compound & space group & case & experiment & method & theoretical electronic band gap [eV] \\
\hline
Ba₂CaCo₂O₆ & R3̄m & - & - & DFT-HSE06 & 3.54 \\
ordered Mg₀.₂Cd₀.₈S₀.₆Te₀.₄ & I4̄m2 & (100) slab, 8.6 Å thick & - & DFT-PBEsol & 1.34 \\
Zn2Ga2S5 & P1 & - & - & HSEsol & 2.81 \\
B1 ZrN & - & - & band gap = 0 eV (a metal, no gap) & DFT-r2SCAN & 0.00 \\
NbSiC₂ & R3m & - & - & DFT-HSE06 & 0.00 \\
La₂Pd₄SnP₃ & P4̄m2 & - & - & DFT-r2SCAN & 0.00 \\
AgZnCo₂F₈ & Cmmm & - & - & r2SCAN+U & 0.34 \\
Ti₂Se₃ & R3̄m & -1% strain applied along the [112̄0] axis & - & BEEF-vdW & 0.00 \\
BiTaO4 & Pnna & on the r2SCAN structure & BiTaO4 (phase not stated): band gap = 2.6 eV & DD-r2SCANH with spin-orbit coupling & 4.72 \\
AsNS₂Cl₆ & Immm & - & - & GW (G₀W₀@HSE06) & 3.90 \\
LaScOSe₂ & P4/nmm & in the LaInOSe₂ lattice & - & PBE0 & 1.75 \\
Cs4Zn3F10 & Cmce & - & - & DFT-r2SCAN & 5.60 \\
Al₇P₂As₃Sb₂ & R3m & - & - & B3PW91 & 1.43 \\
full-Heusler Co₂MnGa & - & -0.8% strain applied along the [110] axis & unstrained Co2MnGa (L2_1 full Heusler, Fm-3m): band gap = 0 eV (metallic, no gap) & DFT-PBEsol & 0.00 \\
ordered Mg₀.₅Zn₀.₅O & P4/nmm & at 2 GPa & Mg0.5Zn0.5O (alloy, P63mc): band gap = 4.5 eV (film) & DFT (LDA) & 2.39 \\
ordered HfSi₀.₅Ge₀.₅O₄ & I4̄m2 & - & - & DFT-r2SCAN & 5.62 \\
K₂TlScBr₆ & R3 & - & - & DFT-HSE06 & 3.98 \\
BaSn₄Te₅ & Immm & - & - & DFT-HSE06 & 0.77 \\
CuScSe₂ & P3m1 & - & - & DFT-HSE06 & 1.56 \\
Si5C3 & Amm2 & at 8 GPa & - & DFT-r2SCAN & 0.00 \\
Y4PtGe8 & Pmm2 & - & - & DFT-r2SCAN & 0.00 \\
PbCd₄SeTe₄ & R3m & - & - & r2SCAN50 & 3.27 \\
ordered Hg₀.₁₂₅Cd₀.₈₇₅Te & F4̄3m & - & - & DFT-HSE06 & 1.28 \\
C₁₂H₁₆Cl₂AuN₄O₂ & P1̄ & -0.8% biaxial strain parallel to (001) & - & HSE06+D3(BJ) & 0.00 \\